Tl₂Ag₂CdF₆ in C2/m; r2SCAN + SOC; r2SCAN gap with the coupling: 2.79 eV
Ca3Sc2ZrAs6 in C2/m; r2SCAN meta-GGA; states at the Fermi level: 0.36 per eV per atom
Na₂Ga₂GeS₆ in Fdd2; r2SCAN meta-GGA; mean electron effective mass: 1.10 m_e
Ti2Co3Sn2 in R3m; r2SCAN meta-GGA; elastic constant (C11): 248 GPa; elastic constant (C12): 116 GPa; elastic constant (C13): 91.8 GPa; elastic constant (C33): 256 GPa; elastic constant (C44): 74.7 GPa; elastic constant (C14): -8.2 GPa
CaHf₂N₃ in Immm; r2SCAN meta-GGA; elastic constant (C11): 233 GPa; elastic constant (C12): 73.5 GPa; elastic constant (C13): 67.6 GPa; elastic constant (C22): 395 GPa; elastic constant (C23): 147 GPa; elastic constant (C33): 304 GPa
TlInP₂S₆ in P1̄; r2SCAN+rVV10 shifted to the HSE06 gap; onset of direct absorption at 1 per μm: 3.03 eV; calculated onset above band gap: 0.26 eV; onset of direct absorption at 10 per μm: 3.47 eV; direct absorption at 589 nm: 0.00 per μm; efficiency of an ideal solar cell 0.5 μm thick by direct absorption: 4.1 %
NbNiGa in P6₃/mmc; r2SCAN meta-GGA; field gradient Vzz (Nb): -13.6 ×10²¹ V/m²; field gradient's asymmetry (Nb): 0.00; quadrupole coupling size (Nb): 105 MHz; highest NQR line (Nb): 17.5 MHz; field gradient Vzz (Ni): 0.72 ×10²¹ V/m²; field gradient's asymmetry (Ni): 0.00
La₃NiPd₂Sn₃ in P6̄2m; r2SCAN meta-GGA; electron phonon coupling lambda: 0.13; three lowest branches share of lambda: 23 %; superconducting temperature: 0.00 K; superconducting temperature anisotropic: 0.00 K; Sommerfeld coefficient with phonon enhancement: 5.3 mJ/(K² mol of formula units); states of both spins at Fermi level: 0.22 per eV per atom
Fe₅Co₃Ni₂ in P2/m, (112) surface plane; r2SCAN meta-GGA; surface energy: 2.36 J/m2
Pt₂Te in P6₃/mmc, uniaxial [11̄00] strain of +4.5%; CHGNet 0.3.0 (machine-learned potential); lowest optical phonon at the zone centre (negative if imaginary): 58.50 cm⁻¹
BaLa₂TiN₄ in Cmcm; r2SCAN meta-GGA (remark: has imaginary modes); most imaginary phonon frequency: -57 cm-1; highest phonon frequency: 789 cm-1; highest longitudinal phonon frequency at gamma: 789 cm-1
Ti₃Se₄(101̄0) (P6₃/m) grown on HfO₂(110) (Fm3̄m); r2SCAN+rVV10; shortest distance across: 1.99 Å; interface dipole: 1.10 eV
MnTi₂O₅ in C2/c; r2SCAN+U shifted to the HSE06 gap; calculated onset above band gap: 0.29 eV; onset of direct absorption at 10 per μm: 3.10 eV; direct absorption at 589 nm: 0.00 per μm; efficiency of an ideal solar cell 0.5 μm thick by direct absorption: 7.1 %
AgH₃C₅O₃S in P1̄, holes; HSE06 + SOC; Seebeck coefficient at 900 K (doping 1e+18 per cm³): 775 μV/K; Seebeck coefficient at 900 K (doping 1e+19 per cm³): 576 μV/K; Seebeck coefficient at 900 K (doping 1e+20 per cm³): 378 μV/K; Seebeck coefficient at 900 K (doping 1e+21 per cm³): 174 μV/K
VSbSe₃ in Pnma; r2SCAN+rVV10; rms displacement at 298 K (Se, a): 0.118 Å; rms displacement at 298 K (Se, b): 0.091 Å; rms displacement at 298 K (Se, c): 0.104 Å
BaPdAuBi₂ in P2₁/m; r2SCAN+rVV10; resistivity times mean free path along worst axis: 35.9 ×10⁻¹⁶ Ω m²
CaRh₂Si₂ in I4/mmm; HSE06 + SOC; undoped conductivity over relaxation time (300 K): 520 ×10¹⁸ per Ω m s; undoped conductivity over relaxation time (600 K): 520 ×10¹⁸ per Ω m s; undoped conductivity over relaxation time (900 K): 520 ×10¹⁸ per Ω m s
Np2O2Cl5 in Cmmm; r2SCAN+rVV10; nearest neighbours (Np–O): 2.03 Å; nearest neighbours (Np–Cl): 2.72 Å
La₂Bi₂OS₄F in P4̄m2; r2SCAN meta-GGA; permittivity at 633 nm (ε1): 4.8; permittivity at 633 nm (ε2): 2.1
TiNb₃S₄Se₄ in P3m1, 1.5 GPa; HISS; largest spin moment on one atom: 0.645 μB
Mg₄Pt₂GeSi in P6̄m2; r2SCAN meta-GGA; interband ε2 (3 eV): 12; interband ε2 (5 eV): 8.4
LaPd₂Si₂ in I4/mmm, Si 2p3/2 photoelectron line; HSE06 hybrid DFT; binding energy from the Fermi level: 98.81 eV
NaBa3Eu3Si6O20 in Ama2; HSE06 hybrid DFT; calculated band gap: 3.50 eV
GeSe₂ in P3̄m1; HSE06+D3; calculated band gap: 0.31 eV; vs experiment: GeSe2 (amorphous): optical gap 2.2 eV (optical absorption)
ZnAl2S4 in Fd-3m; HSE06 hybrid DFT; calculated band gap: 3.44 eV; vs experiment: band gap 3.5 eV (single crystal, 300 K, optical absorption edge)
LaSc3S6 in P21/m; r2SCAN+rVV10; calculated band gap: 0.92 eV
MnAl₁₂ in Im3̄; r2SCAN meta-GGA; field gradient Vzz (Mn): 0.00 ×10²¹ V/m²; field gradient Vzz (Al): -1.15 ×10²¹ V/m²; field gradient's asymmetry (Al): 0.95; quadrupole coupling size (Al): 4.07 MHz; highest NQR line (Al): 1.09 MHz
Ba₂Mg₆AgAl in R3̄m; r2SCAN meta-GGA; unscreened plasma energy of free electrons: 2.77 eV; least unscreened plasma energy over polarisations: 2.10 eV; lowest plasmon: 9.25 eV; plasmonic quality −ε1/ε2 at 633 nm: 0.42; sunlight absorbed by an opaque piece: 36 %; daylight through a 10 nm film: 24 %
Ba₄InGe₃ in Pmm2; r2SCAN meta-GGA; elastic constant (C11): 59.1 GPa; elastic constant (C12): 19.2 GPa; elastic constant (C13): 12.8 GPa; elastic constant (C22): 62.1 GPa; elastic constant (C23): 21.9 GPa; elastic constant (C33): 47.8 GPa
PdNi₂Si₃ in P4mm, antimony-for-silicon substitution (Sb_{Si}) (site 1 of 6), 1 in every 24 substituted; r2SCAN meta-GGA; substitution energy: 1.99 eV
In₀.₉₃₇₅Al₀.₀₆₂₅As₀.₈₇₅Sb₀.₁₂₅–In₀.₅Al₀.₅As₀.₅₆₂₅Sb₀.₄₃₇₅ heterointerface (substrate: GaSb(001)); HSE06 + SOC; electron barrier from the first layer into the second: 0.742 eV; hole barrier from the first layer into the second: -0.00161 eV; calculated first layer's gap: 0.250 eV; calculated second layer's gap: 0.990 eV
MgNiGeO₄ in Imma; r2SCAN+U and HSE06; electronic permittivity: 3.61; ionic permittivity: 4.64; refractive index: 1.90; birefringence: 0.038; reflectance below the gap: 0.096; electronic polarisability: 7.78 Å³ per formula unit